Computed values

In the lab, unstrained AuIn2 (Fm-3m) shows a volume of 22.91 Å³/atom (diffraction). With PBEsol+D3(BJ), we obtain for fluorite-type AuIn2 (biaxially strained by -1% in the (001) plane) a cell volume per atom of 22 Å³ per atom.